Calculated properties

1. Al₂Ir₂Sr in P4/nmm: r²SCAN elastic stiffness C11 188 GPa, elastic stiffness C12 73.7 GPa, elastic stiffness C13 95.5 GPa, elastic stiffness C33 166 GPa, elastic stiffness C44 47.0 GPa, elastic stiffness C66 49.5 GPa
2. Ni₂MgH₃ in Cmce: r2SCAN+SOC (remark: The undoped crystal's own electrons and holes change the coefficient by 10 μV/K or more up to 10²⁰ per cm³ at 300 K, up to 10²¹ at 600 K and up to 10²¹ at 900 K, and the second set's often at heavier doping and lower temperature too. Those values hang on the overlap, and on giving electrons and holes the same relaxation time. r2SCAN can close a real gap) electrical conductivity per relaxation time σ/τ of the undoped material at 300 K 330 ×10¹⁸ per Ω m s, electrical conductivity per relaxation time σ/τ of the undoped material at 600 K 330 ×10¹⁸ per Ω m s, electrical conductivity per relaxation time σ/τ of the undoped material at 900 K 320 ×10¹⁸ per Ω m s
3. CuK₄P₂S₈ in P-1: HSE calculated Eg^dir 1.96 eV
4. CdKGeP₂ in P-1: r2SCAN+rVV10 calculated Eg 1.24 eV
5. Na₂NiC₂O₆ in R-3: r2SCAN+U atomic volume 10.2 Å3/atom
6. KLiBeTe2 in P3m1: GGA-PBEsol C13 14.12 GPa, C33 52.18 GPa, C44 16.23 GPa, isotropic Poisson ratio (VRH) 0.270, vL (polycrystal) 3.536 km/s, vt (polycrystal) 1.984 km/s
7. Am₅CmN₆ in C2/m: r²SCAN Am-6d N(EF) per eV per Am atom 0.18, Am-5f N(EF) per eV per Am atom 1.55, N_6d(EF) of curium in states/(eV·Cm atom) 0.19, N_5f(EF) of curium in states/(eV·Cm atom) 0.051, N-2p N(EF) per eV per N atom 0.15
8. C in place of Si at the interface of Er3Si5(0001) on Si(111), 1.3×10¹⁴ per cm²: r²SCAN (remark: another sort of site lies lower; an idealized interface; this method failed its lab check) impurity energy at the interface relative to the Si interior -0.06 eV, dopant energy at the interface relative to that in bulk Er₃Si₅ -0.60 eV, ΔE for impurity transfer (bulk Si → bulk Er₃Si₅) 0.54 eV, change in electron barrier height upon doping 0.03 eV
9. C2H7O2N3 in P-1: r2SCAN+rVV10 elastic stiffness C45 -1.7 GPa, elastic stiffness C46 1.7 GPa, elastic stiffness C56 0.8 GPa
10. InZnHo in P6₃/mmc: r²SCAN average net Bader charge per Ho atom 1.45 e, average net Bader charge per Zn atom -0.54 e, average net Bader charge per In atom -0.91 e
11. Mn₃CdSe₄ in Pmma: HSE calculated Eg 2.07 eV
12. ordered Mg₀.₄Hg₀.₂Zn₀.₄Te in R3m, +2.25% shear strain between [0001] and [11-20]: r²SCAN (remark: without LO-TO splitting) highest phonon wavenumber at q = 0 (without LO–TO splitting) 283 cm^-1
13. Ir₂FeMo in P4/mmm, +2.4% uniaxial strain along [001]: optB86b-vdW DOS within ~0.2 eV of EF 0.755 states/eV per atom, mean Fermi velocity ⟨vF⟩ 3.997 10⁵ m/s, strain energy per atom 9.669 meV per atom, applied uniaxial stress (σ > 0 for tension) 9.486 GPa
14. In₂AlAs₂Bi in Cm: GGA-PBEsol frequency of the lowest Γ-point optical mode (negative values denote imaginary frequencies) 30.65 cm^-1, direction-averaged lattice contribution to the thermal conductivity at 300 K 5.509 W/(m·K), mean phonon thermal conductivity κph at 300 K, excluding phonon-isotope scattering 5.511 W/(m·K)
15. h-BN in P63/mmc, +3% shear strain between [0001] and [1-100]: rev-vdW-DF2 calculated Eg^dir 4.481 eV; vs lab value: BN (hexagonal layered, P63/mmc): smallest direct gap = 6.36 eV (film, 300 K, photocurrent excitation spectroscopy)
16. α-iron: vdW-DF-cx m_spin(Fe) 2.18 μB; vs lab value: ordered moment = 2.2 μB (for Fe, polarized neutron diffraction)
17. AlCo₈Sc₃ in R3m: r²SCAN saturation magnetization 0.77 T, Fermi-level spin polarization -53 %
18. Ba2YCu3O7 in Pmmm: r²SCAN (remark: without LO-TO splitting) highest phonon wavenumber at q = 0 (without LO–TO splitting) 576 cm^-1
19. AlB₁₂C₂ in Cm: r²SCAN convex hull distance ΔE_hull 0.0 meV per atom, cohesive energy 6.32 eV per atom, theoretical density 2.61 g/cm3
20. TiNbRuAl5 in P4/mmm: GGA-PBEsol atomic volume 15.2 Å3/atom
21. ordered Mg₀.₅Hg₀.₅S₀.₂₅Se₀.₇₅ in P3m1: GGA-PBEsol frequency of the lowest Γ-point optical mode (negative values denote imaginary frequencies) 20.07 cm^-1
22. ordered Cs₁.₅Rb₀.₅MgBr₄ in P-3m1: r2SCAN+rVV10 shifted to the HSE06 gap zero-frequency electronic refractive index 1.64, optical permittivity ε_opt 2.68, index of refraction at 589 nm 1.66, long-wavelength birefringence 0.030, refractive-index anisotropy at 589 nm 0.032, Abbe number 38
23. InLa₂Rb₃O₆ in C2/m: r²SCAN ΔHf -2.41 eV per atom
24. Zr2S in Pnnm, (010) surface: r²SCAN workfunction 3.53 eV